face-centered cubic Sr
functional: DFT (PBEsol)
remark: doubtful: the result may have an error that comes from the set-up or the analysis
heat capacity at room temperature under constant pressure: 25.21 J/(mol K)
S_298.15: 52.89 J/(mol K)
measured: heat capacity = 26.4 J/(mol K) (α, 300 K), standard entropy = 55 J/(mol K) (298 K)

rock-salt ScAs (Fm-3m), at 10 GPa
functional: PET-OMAD-S (machine-learned potential)
average linear CTE at room temperature: 8.700 10⁻⁶/K
average Grüneisen parameter at room temperature: 1.601
heat capacity at room temperature under constant pressure: 45.80 J/(mol K)
S_298.15: 53.48 J/(mol K)

CaAuSb (F-43m)
functional: PET-OMAD-S (machine-learned potential)
lowest optical phonon frequency at Γ (imaginary shown as negative): 105.7 cm⁻¹
average linear CTE at room temperature: 15.57 10⁻⁶/K
average Grüneisen parameter at room temperature: 1.811
heat capacity at room temperature under constant pressure: 74.04 J/(mol K)
S_298.15: 125.10 J/(mol K)

GaAs
functional: DFT (PBEsol)
average linear CTE at room temperature: 6.112 10⁻⁶/K
average Grüneisen parameter at room temperature: 0.747
heat capacity at room temperature under constant pressure: 46.70 J/(mol K)
S_298.15: 66.24 J/(mol K)
measured: linear thermal expansion coefficient = 6 10⁻⁶/K (298 K), Grüneisen parameter = 0.75 (high-temperature value, thermal expansion), heat capacity = 50.6 J/(mol K) (zincblende, 300 K), standard entropy = 64.2 J/(mol K) (298.15 K, evaluated compilation)

D022 Al$_3$Ta (I4/mmm)
functional: PET-OMAD-S (machine-learned potential)
average linear CTE at room temperature: 13.33 10⁻⁶/K
average Grüneisen parameter at room temperature: 2.114
heat capacity at room temperature under constant pressure: 90.80 J/(mol K)
S_298.15: 100.48 J/(mol K)
measured: linear thermal expansion coefficient = 11.7 10⁻⁶/K

Al6PN5 (P31m)
functional: DFT (PBEsol)
average high-frequency dielectric constant: 5.612
average linear CTE at room temperature: 3.480 10⁻⁶/K
average Grüneisen parameter at room temperature: 0.765
heat capacity at room temperature under constant pressure: 199.7 J/(mol K)
S_298.15: 150.8 J/(mol K)
long-wavelength refractive index n$_∞$ averaged over polarisation directions: 2.369

CuGaF6 (R-3)
functional: harmonic phonons (r2SCAN, with PBEsol's Born charges)
r2SCAN vibrational entropy at 298 K: 164.8 J/(mol K)
r2SCAN minimum phonon frequency ω$_{min}$ over cell-doubling modes (< 0 if imaginary): 90 cm⁻¹
max. phonon frequency at q = 0 (r2SCAN, without NAC): 621 cm⁻¹
mean vibrational frequency from the r²SCAN functional: 313 cm⁻¹
r2SCAN ZPE: 58.3 meV atom⁻¹
softest unstable phonon frequency calculated with the r2SCAN functional (negative, or 0 if there is none): 0 cm⁻¹

Al$_3$Ga$_2$Mo (P6$_3$22)
functional: a learned potential, quasi-harmonic to first order, at constant pressure, on a structure that the potential relaxed and DFT didn't
constant-pressure heat capacity at room temperature from a machine-learning potential: 139.8 J/(mol K)

body-centered cubic Ta
functional: PET-OMAD-S (machine-learned potential)
average linear CTE at room temperature: 7.892 10⁻⁶/K
average Grüneisen parameter at room temperature: 1.835
heat capacity at room temperature under constant pressure: 24.65 J/(mol K)
S_298.15: 43.32 J/(mol K)
measured: linear thermal expansion coefficient = 6.6 10⁻⁶/K (bcc), Grüneisen parameter = 1.64 (300 K, thermodynamic value), heat capacity = 25 J/(mol K) (273 to 373 K), standard entropy = 9.9 cal/(mol K) (bcc)

Cd$_2$BaAs$_2$ (C2/m)
functional: DFT (PBEsol)
average linear CTE at room temperature: 13.97 10⁻⁶/K
average Grüneisen parameter at room temperature: 1.435
heat capacity at room temperature under constant pressure: 123.50 J/(mol K)
S_298.15: 215.90 J/(mol K)

Ag$_3$Al (Pm-3m)
functional: PET-OMAD-S (machine-learned potential)
average linear CTE at room temperature: 22.99 10⁻⁶/K
average Grüneisen parameter at room temperature: 2.980
heat capacity at room temperature under constant pressure: 102.00 J/(mol K)
S_298.15: 158.88 J/(mol K)
measured: Ag3Al (P4332): heat capacity = 100 J/(mol K) (290 to 373 K, mean over 17-100 C); Ag3Al (cubic): linear thermal expansion coefficient = 21.1 10⁻⁶/K (298 K)

Zn$_4$Au$_3$Tc$_3$Mo$_2$ (P4/mmm)
functional: a learned potential, harmonic, on a structure that the potential relaxed and DFT didn't
upper edge divided by lower edge of the lowest-frequency gap in the phonon spectrum computed with a machine-learning force field (1 without a gap): 1
zero-point vibrational energy (ZPVE) from a machine-learning interatomic potential: 27.2 meV atom⁻¹
vibrational contribution to the entropy at T = 298 K (ML potential): 449 J/(mol K)